Computed values

## SnV3Ta2 (P6_3/mmc)
r2SCAN results
calculated bandgap energy: 0.0 eV

## Au3La2Si (Fmmm)
r2SCAN results
mean Bader effective charge QB of La: 1.67 e
mean Bader effective charge QB of Au: -1.04 e
mean Bader effective charge QB of Si: -0.23 e

## CaCs4Ge3Br12 (Im-3m)
r²SCAN+rVV10 results
average electron effective mass: 0.28 m0

## VIn2ZnO6 (P1)
r²SCAN+U results
magnitude of CQ(V): 8.65 MHz
position of the highest-frequency peak in the vanadium NQR spectrum: 1.84 MHz

## PdTaTi3 (C2/m)
r2SCAN results
volume per atom: 17 A^3/atom

## NiO2 (Fd-3m), temperature: 300
HSE06 results
HSE06 κph(300 K) along the crystallographic c axis from the Peierls–Boltzmann equation: 100.43 W/m·K
HSE06 isotope effect P = κ_pure/κ_nat − 1 on the lattice thermal conductivity at 300 K: 10.5 %

## Ag3RhP2O8 (C2/m)
r2SCAN results
Rh-site Vzz: -1.76 ×10²¹ V/m²
EFG asymmetry parameter η at the Rh site: 0.77
P-site Vzz: 0.71 ×10²¹ V/m²
EFG asymmetry parameter η at the P site: 0.91

## PaLi2Cs2Te4 (C2/m)
r²SCAN+rVV10 results
minimum lithium–tellurium bond distance d_min: 2.76 Å
minimum protactinium–tellurium bond distance d_min: 3.08 Å
minimum cesium–tellurium bond distance d_min: 3.84 Å

## bismuth platinate (Fd-3m), F-for-O substitution (F_O), at (0.12, 0.12, 0.12), Wyckoff 8a
r²SCAN with HSE06 band edges results
remark: further charges may be stable
number of unpaired electrons in the +1 charge state: 0.00
number of unpaired electrons in the 0 charge state: 1

## In3AgCa3Si2 (P-62m)
r2SCAN results
worst-axis ρ0λ: 40.7 ×10⁻¹⁶ Ω m²

## SnAg5 (R32)
r²SCAN+SOC results
N(E) within ~0.4 eV of EF: 0.273 states/eV per atom

## MnMg6N5 (P6_3/mcm)
r²SCAN shifted to the HSE06 gap results
static index of refraction (electronic only): 2.25
ε∞: 5.06
real part of the complex refractive index at 589 nm: 2.37
long-wavelength refractive-index anisotropy: 0.042
birefringence at 589 nm: 0.003
Abbe number: 12

## Ga3ZnLu (I4mm)
PET-OMAD-S (machine-learned potential) results
ΔEf: -0.3 eV atom⁻¹

## Y3Ni4Cu2 (C2/m)
r2SCAN results
unscreened free-carrier plasma energy ħω_p: 3.19 eV
lowest of the three principal unscreened plasma energies: 2.38 eV
lowest bulk plasmon energy: 12.77 eV
plasmonic figure of merit −ε′/ε″ at 633 nm: 0.20
αs (opaque sample): 39 %
VLT (10 nm film): 25 %

## Ga4Mn (Im-3m)
r2SCAN results
calculated bandgap energy: 0.0 eV
measured: band gap = 0 eV (a metal, no gap)

## VO2 (P4/nmm)
HSE06 results
highest magnetic moment on any atom: 0.67 μB
magnetization: 0.00 T

## GaP0.375Sb0.625/In0.1875Al0.8125P heterostructure grown on GaAs(001)
HSE06 + SOC results
conduction band discontinuity ΔEc (positive if higher in In0.1875Al0.8125P): -0.403 eV
valence band discontinuity ΔEv (positive if higher in GaP0.375Sb0.625): 1.52 eV
calculated band gap of GaP0.375Sb0.625: 0.919 eV
calculated band gap of In0.1875Al0.8125P: 2.04 eV

## amorphous zinc tin oxide (Sn/(Zn+Sn) = 0.3)
r²SCAN+rVV10 results
remark: a learned potential made the glass
harmonic lattice specific heat CV at 500 K: 0.510 J/(g K)
harmonic lattice specific heat CV at 600 K: 0.525 J/(g K)

## Cr2TiTe2Se2 (Cm), 1 + 1 superlattice
vdW-DF2 results
total magnetic moment per atom: 1.1 μ_B/atom

## Ca(111)/CoSi(110) interface
r²SCAN+rVV10 results
film–substrate separation: 1.76 Å

## C26H26Br2CuN6O2S2 (P-1)
r²SCAN+rVV10 results
convex hull distance ΔE_hull: 194 meV atom⁻¹
cohesive energy per atom: 4.89 eV atom⁻¹
D_calc: 1.88 g/cm³

## Ga5Ag12Ca2 (R-3m)
r2SCAN results
worst-axis ρ0λ: 24.9 ×10⁻¹⁶ Ω m²

## CH10Cl3MnNO2 (P21/c)
r²SCAN+U+rVV10 results
average Bader volume per N atom: 12.8 Å³
average Bader volume per H atom: 3.6 Å³
average Bader volume per Mn atom: 10.9 Å³
average Bader volume per C atom: 9.4 Å³
average Bader volume per O atom: 17.3 Å³
average Bader volume per Cl atom: 31.0 Å³

## CuRh6Cr5 (Immm)
r2SCAN results
minimum rhodium–copper bond distance d_min: 2.62 Å
minimum chromium–rhodium bond distance d_min: 2.63 Å